First-principles data

According to DFT-r2SCAN, Cd substituting for Cu in Cu2ZnI4 (space group I-42m) (1 in 10) has an a of 6.159 Å, a c of 12.04 Å, a mean dopant–neighbour distance over the 4 closest atoms of 3.070 Å and a relative variation of the volume per atom of 3.955 %.
At the DFT-r2SCAN level, hexagonal ordered Na$_{0.5}$Li$_{0.5}$O (space group P$\bar{6}$m2, hexagonal) shows an a of 3.527 Å, a c of 4.049 Å, a theoretical density of 2.358 g/cm3, an average nearest-neighbor distance of 1.923 Å, an average distance from Li to its 6 nearest neighbors of 2.386 Å and an average distance from Na to its 6 nearest neighbors of 2.181 Å.
According to r2SCAN+rVV10, monoclinic TlH$_2$N (space group P2$_1$/m, monoclinic) ((001) plane strained biaxially by +1.5%) (remark: doubtful: a label or description may not fit the structure that was computed) has an a of 5.613 Å, a c of 5.575 Å, a theoretical density of 6.790 g/cm3 and an out-of-plane strain normal to (001) of -0.580 %.
At the optB88-vdW level, OsAl2 (space group I4/mmm) shows an a of 3.188 Å and a c of 8.312 Å. Experiment gives it a = 3.162, c = 8.302 Å.